Simulation summary

- MgScCoNi₃ (space group R3m): r²SCAN+rVV10 formation energy -0.31 eV per atom
- SrPd₄Bi₂ (space group P4₂/mnm): r²SCAN unscreened plasma energy of free electrons 3.30 eV, least unscreened plasma energy over polarisations 2.71 eV, lowest plasmon 11.43 eV, plasmonic quality −ε1/ε2 at 633 nm 0.49, sunlight absorbed by an opaque piece 39 %, daylight through a 10 nm film 33 %
- RuRhZnSn (space group F4̄3m): SOGGA11 lowest optical phonon at the zone centre (negative if imaginary) 152.8 cm⁻¹
- V₃SI₃Br₄ (space group Cm): r²SCAN+U+rVV10 shifted to the HSE06 gap refractive index at long wavelengths 2.51, electronic permittivity 6.31, refractive index at 589 nm 2.31, birefringence at long wavelengths 0.353, birefringence at 589 nm 0.259, onset of direct absorption at 1 per μm 1.49 eV
- In(NO₃)₃ (indium nitrate) (space group Cc), valence-band holes: r²SCAN with spin–orbit coupling (remark: The holes are so heavy that they may hop rather than move in bands, which the calculation assumes) Seebeck coefficient at 300 K (doping 1e+18 per cm³) 742 μV/K, Seebeck coefficient at 300 K (doping 1e+19 per cm³) 543 μV/K, Seebeck coefficient at 300 K (doping 1e+20 per cm³) 344 μV/K, Seebeck coefficient at 300 K (doping 1e+21 per cm³) 133 μV/K
- CaRhIrAl₂ (space group P4/nmm), Mössbauer hyperfine parameters of 193Ir: r²SCAN isomer shift against Ir metal (Ir) 1.81 mm/s
- Ba₃Pd₄In₄ (space group Immm): r²SCAN nearest neighbours (Pd–In) 2.81 Å, nearest neighbours (Ba–Pd) 3.19 Å
- NiGeSi₃B₂₈As₃₀ (space group Cm): r²SCAN net magnetic moment 0.00 μB per atom
- InₓAl₁₋ₓAs (x = 0.5)/InₓGa₁₋ₓAs (x = 0.5) interface on InP(001): HSE06 with spin–orbit coupling electron barrier from the first layer into the second -0.501 eV, hole barrier from the first layer into the second -0.276 eV, computed first layer's gap 1.43 eV, computed second layer's gap 0.652 eV
- Mn₃Ni₂RhAs₃ (space group Amm2): r²SCAN (remark: metallic, and in good metals electrons carry most of the heat) bulk over shear modulus 2.65, longitudinal sound speed 4.95 km/s, transverse sound speed 2.48 km/s, mean sound speed 2.78 km/s, Debye temperature 343 K, minimum lattice thermal conductivity 0.94 W/(m K)
- Fe3Si (space group Fm-3m), As substituting for Fe (next to 4 Fe and 4 Si), 1 in 24: MACE-MPA-0 (machine-learned potential) substitution energy 2.09 eV
- ordered Mg₀.₄Zn₀.₆S (space group I4̄m2): r²SCAN lowest optical phonon at the zone centre (negative if imaginary) 60.32 cm⁻¹, mean electronic relative permittivity 4.697, long-wavelength refractive index (mean over directions) 2.167, birefringence (extraordinary less ordinary index) -0.032
- NaH (space group R3m): BLYP volume 14.5 Å³ per atom [lab value: NaH (Fm-3m): volume 14.53 Å³/atom (diffraction)]
- Sr₂OsN₄ (space group P2₁/m): r²SCAN energy above hull 0.0 meV/atom, cohesive energy 5.03 eV/atom, density 5.79 g/cm³, formation energy with spin-orbit coupling -0.620 eV/atom
- Pd₆PtAu (space group C2/m): r²SCAN mean Bader charge (Pd) 0.06 e, mean Bader charge (Pt) -0.20 e, mean Bader charge (Au) -0.17 e
- Li2GeMoN4 (space group I-4), -1% biaxial strain in the (001) plane: HSE lattice constant a 4.640 Å, lattice constant c 8.669 Å, density 4.244 g/cm³, mean distance to the nearest neighbour 1.907 Å, shortest distance from Ge to its first shell of neighbours 1.847 Å, longest distance from Ge to its first shell of neighbours 1.847 Å